Computed values

## trigonal TlCr(SO4)2 in P-3
r²SCAN+U results
average volume of thallium atoms by Bader partitioning: 30.3 Å^3
average volume of chromium atoms by Bader partitioning: 7.6 Å^3
average volume of sulfur atoms by Bader partitioning: 3.5 Å^3
average volume of oxygen atoms by Bader partitioning: 14.8 Å^3

## K2AgSnBr6 in I4/m
r²SCAN+rVV10 results
reflectivity (450 nm): 13 %
reflectivity (550 nm): 8 %
reflectivity (633 nm): 16 %
reflectivity (650 nm): 18 %

## triclinic BiFe2SnO6 in P1
r²SCAN+U results
average volume of bismuth atoms by Bader partitioning: 17.1 Å^3
average volume of iron atoms by Bader partitioning: 8.9 Å^3
average volume of tin atoms by Bader partitioning: 10.6 Å^3
average volume of oxygen atoms by Bader partitioning: 12.9 Å^3

## BaSnxTi1−xO3 (x = 0.5)/PbZrxSn1−xO3 (x = 0.75) heterojunction, pseudomorphic on BaSn0.5Ti0.5O3(001)
a dielectric-dependent hybrid with spin–orbit coupling results
ΔEv (BaSn0.5Ti0.5O3 relative to PbZr0.75Sn0.25O3): -0.921 eV
computed band gap Eg of BaSn0.5Ti0.5O3: 4.799 eV
computed band gap Eg of PbZr0.75Sn0.25O3: 3.507 eV

## monoclinic C5H4Cl2Cu3N3 in P21/m
r²SCAN+rVV10 shifted to the HSE06 gap results
computed absorption edge offset above Eg: 0.09 eV
energy at which direct absorption first reaches 10 per micrometre: 3.48 eV
linear absorption coefficient (direct transitions, 589 nm): 0.00 per μm
theoretical maximum power conversion efficiency of a 0.5 μm thick solar cell from direct absorption: 15.9 %

## cubic Pd2ZrIn in Fm-3m
revPBE+D3 results
cell parameter a: 6.512 Å
measured: a = 6.553 Å (polycrystal, powder X-ray diffraction)

## rhombohedral MoB2, neutral boron-site vacancy, site 6c at 0 0 0.33, B-rich
r²SCAN results
defect formation energy (no ionic relaxation): 0.81 eV
variation of the total magnetic moment: 0.0 μB

## tetragonal Ru2TaGe in I4/mmm
r²SCAN results
DOS at the Fermi level (SOC included): 0.34 per eV per atom

## triclinic C8H7CoN3O2S2 in P-1
r²SCAN+rVV10 results
45 component of the elastic stiffness tensor in Voigt notation: -1.1 GPa
46 component of the elastic stiffness tensor in Voigt notation: 0.6 GPa
56 component of the elastic stiffness tensor in Voigt notation: -0.7 GPa

## monoclinic Sr5Ti2N6 in C2/c, thulium dopant on a strontium site, site 8f at 0.16 0.38 0.72, in the growth that favours it most
r²SCAN with HSE06 band edges results
remark: further charges may be stable
formation energy (charge +1, Fermi level at VBM): -0.83 eV
formation energy (charge 0, Fermi level at VBM): 1.39 eV

## orthorhombic Zr2CrMnCo2 in Cmcm
r²SCAN results
remark: doubtful: it relaxed to a cell whose proportions differ from the given one's by over 8%
E_form: -0.13 eV per atom

## gamma-FeO(OH) in Cmc21, at 600 K
r²SCAN+U+rVV10 results
median velocity of phonons carrying heat along the best-conducting direction: 3.6 km s⁻¹
median lifetime of phonons carrying heat along the best-conducting direction: 5.3 ps